Computed values

1. Hf₃ZrAl₂ (Fmm2): r2SCAN meta-GGA computed electronic band gap E_g with SOC included 0.00 eV
2. Ag₈Zn₂In (C2/m): r2SCAN meta-GGA intraband plasma frequency 7.76 eV, rms electron group velocity at E_F 12.5 ×10⁵ m/s, ρλ 10.5 ×10⁻¹⁶ Ω m², smallest intraband plasma frequency 7.30 eV, maximum plasma frequency 8.21 eV, resistivity scaling figure of merit ρλ for the best axis 9.56 ×10⁻¹⁶ Ω m²
3. Ba₂CN₂BrI (Cm): r2SCAN meta-GGA static ε_r 9
4. (101̄0)-oriented Ga₂AlSb₃ surface (P6₃mc), slab thickness = 3.7 Å: r2SCAN meta-GGA surface electron affinity χ 3.7 eV
5. MoReSe₄, free-standing 2D crystal: rev-vdW-DF2 computed E_gap 0.0 eV
6. MgMn₅FeO₁₂ (P1): r2SCAN+U+rVV10 hole mass m_h along the layers 31 m₀, m*_DOS,h 17 m₀, effective density of states in the valence band at 300 K 1.8e+21 cm⁻³, separation of the two highest valence bands in the VBM spin channel 0.88 eV, energy offset to the valence-band maximum of the other spin channel 0.92 eV
7. TiZr₃SSe₇ (P3m1), (0001) biaxial strain, ε = +2.4%: HSEsol computed E_g (direct) 0.897 eV
8. NiPt₄Al (Cmmm): r2SCAN meta-GGA N(E_F) with SOC 0.58 per eV per atom, spin-orbit-corrected cohesive energy E_coh 5.30 eV atom⁻¹
9. NaCuHfS₃ (Cmcm): r2SCAN meta-GGA Cu 3d PDOS per atom integrated over occupied states 9.6, DOS-weighted average of E − E_VBM over occupied Cu 3d states -2.55 eV, Hf 5d PDOS per atom integrated over occupied states 2.7, S 3p PDOS per atom integrated over occupied states 4.8, DOS-weighted average of E − E_VBM over occupied S 3p states -3.50 eV
10. Nd₃Rh₄Ge₁₃ (Pm3̄n): r2SCAN meta-GGA density 7.96 g/cc
11. PtTe₂ (Pa3̄): WC computed E_gap 0.0 eV [expt.: PtTe2 (layered 1T, P-3m1): band gap 0.5 eV (monolayer, scanning tunneling spectroscopy)]
12. CaHf(PO₄)₂ (Pnma): r2SCAN meta-GGA energy above the hull (EAH) 0.0 meV per atom, atomization energy per atom 6.25 eV atom⁻¹, density 4.48 g/cc, energy of formation including the spin-orbit interaction -3.083 eV atom⁻¹